Laboratory data

Experiments find that Pt3U (D0_19, P63/mmc, Z = 2) has a unit-cell volume of 140.1 Å³.
Experiment gives C6H12O2NCl (P21, Z = 2, 173 K, diffraction) a unit-cell volume of 403.1 Å³.
Experiment gives Cd3As2 (centered tetragonal, I41/acd, Z = 32, single crystal, X-ray diffraction) a unit-cell volume of 4076 Å³.
Experiments find that Ni3Sb (cubic, Fm-3m, Z = 4) has a unit-cell volume of 223.2 Å³.
Experiment gives KNiF3 (perovskite, Pm-3m, 5 atoms per cell, cubic or pseudocubic cell) a unit-cell volume of 64.63 Å³.
Experiments find that Nb2GaC (P63/mmc, Z = 2) has a unit-cell volume of 115 Å³.
Experiment gives C6H6N5Br (P21, Z = 2, 298 K, diffraction) a unit-cell volume of 417.7 Å³.
Experiments find that Rb2BeF4 (Pnma, Z = 4, diffraction) has a unit-cell volume of 453.9 Å³.
Experiments find that Na2CuF4 (P21/c, 14 atoms per cell, diffraction) has a unit-cell volume of 171.6 Å³.
Experiment gives H8C3N3O3 (P21/c, Z = 4, diffraction) a unit-cell volume of 606.4 Å³.
Experiment gives BaTiO3 (tetragonal perovskite (E2_1), P4mm, 5 atoms per cell) a unit-cell volume of 64.48 Å³.
Experiments find that V4O9 (Pnma, Z = 4, diffraction) has a unit-cell volume of 611.6 Å³.
Experiments find that CaB5H3O10 (P21/c, Z = 4, diffraction) has a unit-cell volume of 730.1 Å³.
Experiment gives KPrS2O8 (P-1, 24 atoms per cell, diffraction) a unit-cell volume of 316 Å³.
Experiments find that C10H20MgO12 (P-1, Z = 1, 296 K, diffraction) has a unit-cell volume of 380.3 Å³.
Experiments find that Sr (hcp, P63/mmc, 2 atoms per cell, 521 K) has a unit-cell volume of 114.1 Å³.
Experiments find that Nb5Ge3 (W5Si3 type, I4/mcm, 32 atoms per cell) has a unit-cell volume of 528.7 Å³.
Experiments find that MgCO3 (R-3c, hexagonal axes, Z = 6) has a unit-cell volume of 278.5 Å³.
Experiments find that NiSe2 (Pa-3, 12 atoms per cell, powder) has a unit-cell volume of 211.7 Å³.
Experiments find that Rb3Mo2HCO13 (Pca21, Z = 4, 93 K, diffraction) has a unit-cell volume of 1185 Å³.
Experiment gives Na4Mn3P4O15 (Pna21, 104 atoms per cell, diffraction) a unit-cell volume of 1288 Å³.
Experiment gives Co2HfGa (L2_1, Fm-3m, Z = 4) a unit-cell volume of 219.5 Å³.
Experiments find that ZrTe2 (P-3m1, 3 atoms per cell, single crystal, single-crystal X-ray diffraction) has a unit-cell volume of 89.31 Å³.
Experiment gives C4H4BrF (P21/c, 40 atoms per cell, 295 K, diffraction) a unit-cell volume of 464.5 Å³.
Experiments find that GdRu4B4 (LuRu4B4 type, I41/acd, Z = 8) has a unit-cell volume of 837.5 Å³.
Experiment gives ThB6 (Pm-3m, 7 atoms per cell, diffraction) a unit-cell volume of 68.57 Å³.
Experiment gives Li2HgP4O12 (P21/c, 76 atoms per cell, diffraction) a unit-cell volume of 899.6 Å³.
Experiments find that Ga3Fe (P42/mnm, Z = 4, diffraction) has a unit-cell volume of 257.1 Å³.
Experiment gives BiOF (tetragonal, E0_1 type, P4/nmm, 6 atoms per cell) a unit-cell volume of 87.41 Å³.
Experiment gives YbAs4Rh6 (P-6m2, 11 atoms per cell, diffraction) a unit-cell volume of 168.8 Å³.
Experiment gives TbB6 (cubic, CsCl type, Pm-3m, 7 atoms per cell) a unit-cell volume of 69.02 Å³.
Experiment gives EuAgBi (P63/mmc, Z = 2, diffraction) a unit-cell volume of 167.7 Å³.